1. V2SiS (space group P-6m2): DFT-PBE volume 13.4 Å³ per atom
2. Cs2FeO(PO4) (space group C222_1): r2SCAN+U volume 20.3 Å³ per atom
3. half-Heusler MgNiSb (space group F-43m): DFT-PBEsol volume 18.1 Å³ per atom
4. BaTaO3F (space group Cmc2_1): DFT-r2SCAN volume 15.1 Å³ per atom
5. RuNiSi4 (space group P4/mmm): MACE-MPA-0 (machine-learned potential) (remark: doubtful: it relaxed to a cell whose proportions differ from the given one's by over 8%) volume 14.4 Å³ per atom
6. PdTl2 (space group Fm-3m): r2SCAN+rVV10 volume 23.9 Å³ per atom [observed: PdTl2 (I4/mcm): volume 21.58 Å³/atom (diffraction)]
7. zinc-blende Sn0.5Ge0.5, -0.8% biaxial strain in the (001) plane: DFT-PBE volume 29.6 Å³ per atom
8. La2GeI2 (space group R-3m): DFT-r2SCAN volume 39.1 Å³ per atom [observed: volume 37.51 Å³/atom (diffraction)]